Hf2Te (P63/mmc), (0001) surface by r²SCAN+rVV10 -> work function 4.9 eV
β-Ga2O3 (C2/m), N on O's site next to Zn on Ga's site by DFT-HSE06 (remark: N_O–Zn_Ga(+1) is lower with its parts further apart; N_O–Zn_Ga(+1) has rearranged away from the named sites; the host may rearrange around N_O–Zn_Ga(+1)) -> total magnetic moment in charge state +1 1 Bohr magnetons
cubic NiMnSb(100)/cubic LuMg(100) by r²SCAN+rVV10 -> ideal work of separation 3.49 J m-2, shortest film–substrate distance 2.51 Å, work function difference (NiMnSb minus LuMg) 0.554 eV
CdCs4Ge2O7 (No. 2) by DFT-r2SCAN -> ΔHf -1.8 eV/atom
Zn2Pt3Ti (No. 123) by DFT-r2SCAN -> density of states at the Fermi level 0.36 per eV per atom
ThZrTiO6 (Cm) by DFT-PBEsol -> computed Eg (direct) 3.385 eV
U2W (I4/mmm), (100) surface, 6.8 Å film by DFT-HSE06 (remark: doubtful: it includes the strain energy of another functional's geometry) -> surface energy per unit area 2.2 J m-2
BiLi12Sb3 (No. 221) by DFT-r2SCAN -> electron effective mass 0.32 m_e
Sn6Ir4Hf (No. 121) by DFT-r2SCAN -> volume per atom 21 A^3/atom
SnMg2S4 (No. 62), S antisite on the Sn site, in the growth that favours it most by r²SCAN with HSE06 band edges -> energy of formation for net charge +2 with the electron chemical potential at the VBM -0.60 eV, energy of formation for net charge +1 with the electron chemical potential at the VBM 0.95 eV, energy of formation for net charge 0 with the electron chemical potential at the VBM 2.23 eV, energy of formation for net charge -1 with the electron chemical potential at the VBM 4.20 eV, energy of formation for net charge -2 with the electron chemical potential at the VBM 6.54 eV
ε-Ti2N (P42/mnm) by DFT-r2SCAN -> ΔVZP/V_static 0.64 % of volume, V(300 K) 12.38 A^3/atom, crystal density (300 K) 4.91 g/cm³, bulk modulus K0 in the static approximation 216 GPa, bulk modulus at 0 K 211 GPa, bulk modulus at 300 K 209 GPa [observed: volume = 12.37 Å³/atom (diffraction), density = 4.91 g/cm³ (X-ray density)]
aluminum arsenide by evGW0 from r²SCAN -> minimum direct band gap (evGW0) 3.29 eV [observed: smallest direct gap = 3.13 eV]
IrTaSi (No. 216), -0.75% biaxial strain in the (001) plane by GW (G0W0 from HSE06) -> computed band-gap energy 1.2 eV
AgK5I4 (No. 139) by r²SCAN+rVV10 shifted to the HSE06 gap -> zero-frequency electronic refractive index 1.88, optical permittivity ε_opt 3.54, n at 589 nm 2.11, static electronic birefringence 0.043, refractive-index anisotropy at 589 nm 0.212, photon energy at which the direct absorption coefficient reaches 1 μm⁻¹ 2.39 eV
ZnGeN2 (R-3m) by DFT-r2SCAN -> volume per atom 10 A^3/atom [observed: ZnGeN2 (Pna21): volume = 11.40 Å³/atom (diffraction)]
NiCs4P2S8 (No. 2) by r²SCAN+rVV10 -> Cs 5p orbital occupancy per atom 6.0, occupied Cs 5p band centre relative to the VBM -8.10 eV, Ni 3d orbital occupancy per atom 8.7, occupied Ni 3d band centre relative to the VBM -1.08 eV, P 3p orbital occupancy per atom 2.8, S 3p orbital occupancy per atom 4.7
dichromium pentoxide (No. 59), at 300 K by r²SCAN+U+rVV10 -> lattice thermal conductivity (κl) along [100] 8.4 W/(m K), lattice thermal conductivity κl in the b direction 7.2 W/(m K), c-axis lattice thermal conductivity 2.1 W/(m K)
RuCa3 (No. 63) by r²SCAN+rVV10 -> free-carrier plasma frequency 3.20 eV, rms band velocity at the Fermi level 4.51 ×10⁵ m/s, figure of merit ρ0λ 22.7 ×10⁻¹⁶ Ω m², ωp,min 2.63 eV, maximum plasma frequency 3.85 eV, best-axis ρλ 15.6 ×10⁻¹⁶ Ω m²
fergusonite lutetium niobate (No. 15), Cl at the O position, site 8f at 0.17 0.29 0.66, in the growth that favours it most by r²SCAN with HSE06 band edges (remark: further charges may be stable) -> energy of formation for net charge 0 with the electron chemical potential at the VBM 2.71 eV, energy of formation for net charge -1 with the electron chemical potential at the VBM 6.75 eV
Rh2NbYSb2 (No. 31) by r²SCAN with spin–orbit coupling (remark: The undoped crystal's own electrons and holes change the coefficient by 10 μV/K or more up to 10¹⁸ per cm³ at 600 K and up to 10¹⁹ at 900 K, and the second set's often at heavier doping and lower temperature too. Those values hang on the gap, and on giving electrons and holes the same relaxation time. HSE06 gives these bands a gap of 1.07 eV) -> Seebeck coefficient S of the undoped material at 600 K -16 uV/K, Seebeck coefficient S of the undoped material at 900 K -44 uV/K
InGeO3 (No. 162), at 600 K by DFT-r2SCAN -> a-axis lattice thermal conductivity of a single 100 nm grain 5.6 W/(m K), κL ∥ b (within one 100 nm grain) 5.6 W/(m K), intragrain lattice thermal conductivity along c for a grain size of 100 nm 3.1 W/(m K)
Cu3PtY2 (No. 25) by DFT-r2SCAN -> volume per atom 19 A^3/atom
Pd3Mg2Ca (No. 123) by DFT-r2SCAN -> C11 88.5 GPa, C12 81.7 GPa, C13 76.7 GPa, C33 116 GPa, C44 42.2 GPa, C66 43.3 GPa
GeVO(PO4) (P-1) by r²SCAN+U -> ΔHf -2.2 eV/atom